First-principles data

Pt2Al3 in P-3m1, +2.4% uniaxial strain along [0001] | r2SCAN | lattice constant a: 4.181 Å | lattice constant c: 5.319 Å | density: 9.717 g/cm³ | mean distance to the nearest neighbour: 2.545 Å | shortest distance from Al to its first shell of neighbours: 2.538 Å | longest distance from Al to its first shell of neighbours: 3.060 Å [experiment: unstrained Pt2Al3 (Ni2Al3 type, P-3m1): a = 4.207, c = 5.173 Å (powder XRD with LaB6 standard); unstrained Pt2Al3 (phase not stated): density 9.862 g/cm³ (phase stable below 1794 K, X-ray)]
Au2Ge2La in P4/nmm, tetragonal | r2SCAN | absorption of a small sphere in water (400 to 700 nm): 15 μm²/μm³ | absorption of a small sphere in water (700 to 1350 nm): 6.4 μm²/μm³
Fe2AlGe in I4/mmm, (100) surface | r2SCAN | surface energy: 1.02 J/m²
Ga5SnZn in P4/mmm, tetragonal | r2SCAN | states at the Fermi level per eV per atom of its element (Zn 3d): 0.013 | states at the Fermi level per eV per atom of its element (Ga 4s): 0.12 | states at the Fermi level per eV per atom of its element (Ga 4p): 0.25 | states at the Fermi level per eV per atom of its element (Sn 5s): 0.089 | states at the Fermi level per eV per atom of its element (Sn 5p): 0.38
AuCrTe4 in P2/m, monoclinic | r²SCAN+rVV10 | sizes of spin moments (with spin-orbit coupling, Cr): 3.14 μB
FeNi2Pt in I-4m2, tetragonal | r2SCAN | net moment: 1.25 μB per atom
Hf2O6PbSr in Pmma, orthorhombic, Pmma atomic arrangement with 33% mixed pairs | PBEsol | volume: 13.6 Å³ per atom
Sc6SbP3S2 in C2/m | r2SCAN | states at the Fermi level: 0.32 per eV per atom
Cu2O7PV in Cm, monoclinic | r²SCAN+U | energy above hull: 12 meV/atom | density: 4.06 g/cm³
Cu2PtCl6 in R-3 | r²SCAN+rVV10 | electron mass (in the ab plane): 1.9 m_e | electron mass (along c): 3.0 m_e
B2TiW2 in P4/mbm, tetragonal | r2SCAN | interband ε2 (0.5 eV): 51 | interband ε2 (0.75 eV): 52 | interband ε2 (1 eV): 45 | interband ε2 (1.25 eV): 38 | interband ε2 (1.5 eV): 31 | interband ε2 (2 eV): 28
FO2Sb in C2/c, monoclinic, for T = 300 K | r2SCAN | median free path (heat carriers): 52 nm | median speed (heat carriers): 4.2 km/s | median lifetime (heat carriers): 12 ps